CsSiH5 [Imma] by DFT-r2SCAN => E_above_hull 45 meV per atom, cohesion energy 2.57 eV atom⁻¹, volumetric mass density 2.64 g/cm^3
CsAgTeS3 [P2_1/c] by r2SCAN+rVV10 => electron effective mass me* along the b direction 0.58 m_0, electron m* at 10° relative to the c axis 3.2 m_0, electron effective mass m* along a direction tilted 10° from the reciprocal axis a* 13 m_0
KCu3S2 [C2/m], single point on the r2SCAN geometry by an optimally tuned hybrid with spin-orbit coupling => theoretical band gap 1.75 eV [expt.: band gap 1.46 eV (powder, UV-vis absorption)]
AgInMo2O8 [P-3m1], (10-11) surface, terminated by half a layer of Ag over O by DFT-r2SCAN => outward displacement of the outermost Ag atoms relative to the slab centre -0.52 angstrom
YScMgAl [F-43m] by DFT-r2SCAN => 400–700 nm absorption cross section per volume of a sphere in water in the small-particle limit 16 μm²/μm³, 700–1350 nm absorption cross section per volume of a sphere in water in the small-particle limit 4.2 μm²/μm³
Cr5Ge3 [I4/mcm] by DFT-r2SCAN => V/N 14.7 Å3/atom
BiMg2AlO6 [R3] by DFT-r2SCAN => conduction-band Fröhlich electron–phonon coupling constant 1.37, e⁻ polaron binding energy 108 meV, electron polaron effective mass 0.59 m_0, dimensionless Fröhlich hole–phonon coupling constant 4.24, polaronic binding energy of a hole 352 meV, average LO phonon energy 78 meV
Ga3Al3P4As2 [P-4m2], Sn substituting for Ga (next to 4 As), 1 in 12 by DFT-HSE06 (remark: doubtful: it includes the strain energy of another functional's geometry) => substitution energy E_sub 1.99 eV